C5H9Cl5MoNO2 in P21; r²SCAN+rVV10; Mo magnetic moment 0.37 Bohr magnetons
Pt7Cu in Fm-3m; BEEF-vdW; near-Fermi-level density of states (DOS, window half-width ≈ 0.4 eV) 1.271 states/eV per atom
Pd2NbGa in P4/mmm; r2SCAN meta-GGA; intraband plasma frequency 5.90 eV; vF,rms 5.89 ×10⁵ m/s; figure of merit ρ0λ 9.00 ×10⁻¹⁶ Ω m²; minimum plasma frequency 5.41 eV; ωp,max 6.13 eV; ρ0λ along the best axis 8.06 ×10⁻¹⁶ Ω m²
C6H5ClN2 in P-1; r²SCAN+D3(BJ); a 6.358 Å; lattice parameter b 7.324 Å; unit-cell edge length c 8.116 Å; crystal density 1.475 g/cm³; ⟨dNN⟩ 1.171 Å; shortest N–neighbor distance in the first coordination shell 1.068 Å; vs measured: a = 6.617, b = 7.655, c = 8.35 Å (single crystal, 123 K, single-crystal X-ray diffraction, on the paper's own axes)
Na2SrGeS4 in R3c, on the r2SCAN structure; G₀W₀@PBE; calculated band gap 4.3 eV; vs measured: band gap = 3.8 eV (powder, optical absorption edge)
Na3AlF6 in P21/c; SCAN; calculated minimum direct band gap 8.08 eV
In4Ga3As6Sb in R3m; LC-ωPBE; calculated max. energy gap near EF 4.155 eV; calculated energy separation between the highest filled and lowest empty states 4.155 eV
LiNO3 (lithium nitrate) in R-3c; r2SCAN meta-GGA; electron Fröhlich coupling constant 7.65; hole–LO-phonon Fröhlich coupling αh 11.4; mean polar LO phonon energy 66 meV
Sr2ErRuO6 in P21/c; r2SCAN meta-GGA; M_tot (excl. 4f) 0.00 μB per formula unit
RhPt2Zn3 in P4/mmm; MACE-MPA-0 (machine-learned potential); lowest zone-center optical phonon frequency (negative if imaginary) 76.56 cm^-1
Ba3TeO6 (barium orthotellurate) in R-3; r²SCANh; calculated band gap 5.2 eV
Rb2In2(Te4O10)(TeO3)2 in P-1, F on O's site, site 2i at 0.27 0.89 0.15; r²SCAN with HSE06 band edges (remark: further charges may be stable); zero-phonon line (ZPL) for hole capture at q = -1 3.11 eV; lattice relaxation energy for hole capture by the -1 charge state 1.04 eV; avg. phonon energy (h⁺ capture at q = -1) 44 meV; lower-bound estimate of the Huang–Rhys parameter S for hole trapping in charge state -1 23.8; classical barrier ΔEb for non-radiative hole capture in the -1 charge state 1.03 eV; luminescence peak if a centre of charge -1 captures a hole radiatively 2.07 eV